{"compound": "double perovskite Cs2AgInF6", "method": "HSE06 hybrid DFT", "calculated least direct gap [eV]": 4.14}
{"compound": "Au2 Ba1 Te2", "space_group": "Pnma", "method": "HSE06 hybrid DFT", "calculated least direct gap [eV]": 0.88}
{"compound": "BSeBr", "space_group": "P21", "method": "HSE06 hybrid DFT", "calculated least direct gap [eV]": 3.10}
{"compound": "BiSCl", "space_group": "Pnma", "method": "r2SCAN meta-GGA", "calculated least direct gap [eV]": 2.36, "measured": "band gap = 1.89 eV (experimental value quoted from Springer Materials)"}
{"compound": "antimony telluroiodide", "space_group": "Pnma", "method": "HSE06 hybrid DFT", "calculated least direct gap [eV]": 1.58}
{"compound": "behoite (beryllium hydroxide)", "method": "GGA-PBE", "calculated least direct gap [eV]": 5.68}
{"compound": "In1 Na3 O3", "space_group": "C2/m", "method": "GGA-PBE", "calculated least direct gap [eV]": 1.54}
{"compound": "beta-HgS", "space_group": "F-43m", "method": "HSE06 hybrid DFT", "calculated least direct gap [eV]": 0.39, "measured": "HgS (F-43m): optical gap = 0.54 eV (film, absorption edge from transmission and reflection)"}
{"compound": "Ca1 Ge1 Se2", "space_group": "P2_1/m", "method": "r2SCAN meta-GGA", "calculated least direct gap [eV]": 0.51}
{"compound": "Cr1 F6 K1 Pd1", "space_group": "R-3m", "method": "r2SCAN+U", "calculated least direct gap [eV]": 2.36}
{"compound": "O4 Ta1 Tl3", "space_group": "P2_1", "method": "HSE06 hybrid DFT", "calculated least direct gap [eV]": 3.92, "density [g/cm³]": 7.55, "energy above competing phases [meV/atom]": 30}
{"compound": "lead uranate", "space_group": "R-3m", "method": "r2SCAN meta-GGA", "calculated least direct gap [eV]": 2.15}
{"compound": "PbSe", "space_group": "R-3", "method": "HSE06 hybrid DFT", "calculated least direct gap [eV]": 1.75, "measured": "PbSe (rocksalt, Fm-3m): smallest direct gap = 0.29 eV (300 K)"}
{"compound": "Ba2 O6 Po1 Zr1", "space_group": "Fm-3m", "method": "r2SCAN meta-GGA", "calculated least direct gap [eV]": 3.29}
{"compound": "Ir1 K1 S6 Sn2", "space_group": "C2/m", "method": "r2SCAN meta-GGA", "calculated least direct gap [eV]": 2.03}
{"compound": "Ag1 Rh1 S2", "space_group": "R3m", "method": "HSE06 hybrid DFT", "calculated least direct gap [eV]": 1.81}
{"compound": "I1 In1 S4 Sb2", "space_group": "C2/m", "method": "HSE06 hybrid DFT", "calculated least direct gap [eV]": 2.15}
{"compound": "La2Bi4O6Te3", "space_group": "C2/m", "method": "r2SCAN+rVV10", "calculated least direct gap [eV]": 0.95}
{"compound": "magnesium cyanamide", "space_group": "P6_3/mmc", "method": "r2SCAN meta-GGA", "calculated least direct gap [eV]": 4.58}
{"compound": "Cs2 O6 Pa1 U1", "space_group": "Fm-3m", "method": "HSE06 hybrid DFT", "calculated least direct gap [eV]": 3.82, "density [g/cm³]": 8.16}
{"compound": "LiBaBi", "space_group": "Pnma", "method": "r2SCAN+rVV10", "calculated least direct gap [eV]": 0.77}
{"compound": "H2 I2 Lu2 O1", "space_group": "P3m1", "method": "HSE06 hybrid DFT", "calculated least direct gap [eV]": 3.22}
{"compound": "LiBeBO3", "space_group": "P-1", "method": "HSE06 hybrid DFT", "calculated least direct gap [eV]": 8.29}
{"compound": "Na4WO5", "space_group": "P-1", "method": "r2SCAN meta-GGA", "calculated least direct gap [eV]": 3.94}
{"compound": "TaO2Cl", "space_group": "Cmcm", "method": "r2SCAN+rVV10", "calculated least direct gap [eV]": 2.70}
{"compound": "sodium antimonite", "space_group": "P2_1/m", "method": "HSE06+D3", "calculated least direct gap [eV]": 3.30, "density [g/cm³]": 5.05, "energy above competing phases [meV/atom]": 73}
{"compound": "Ba1 O7 U1 W1", "space_group": "Cmcm", "method": "r2SCAN meta-GGA", "calculated least direct gap [eV]": 2.17}
{"compound": "F6 Hg1 K1 Sn1", "space_group": "P1", "method": "HSE06 hybrid DFT", "calculated least direct gap [eV]": 4.89, "calculated band gap with spin-orbit coupling [eV]": 4.59}
{"compound": "magnesium tellurite", "space_group": "R3c", "method": "HSE06 hybrid DFT", "calculated least direct gap [eV]": 2.75}
{"compound": "lead metaantimonate", "space_group": "P-31m", "method": "HSE06 hybrid DFT", "calculated least direct gap [eV]": 3.71}
{"compound": "Cl5 Mg1 Pd1", "space_group": "P-1", "method": "HSE06 hybrid DFT", "calculated least direct gap [eV]": 0.75}
{"compound": "tetragonal palladium monoxide", "space_group": "P4_2/mmc", "method": "HSE06 hybrid DFT", "calculated least direct gap [eV]": 0.90, "measured": "optical gap = 0.6 eV (298 K, diffuse reflectance)"}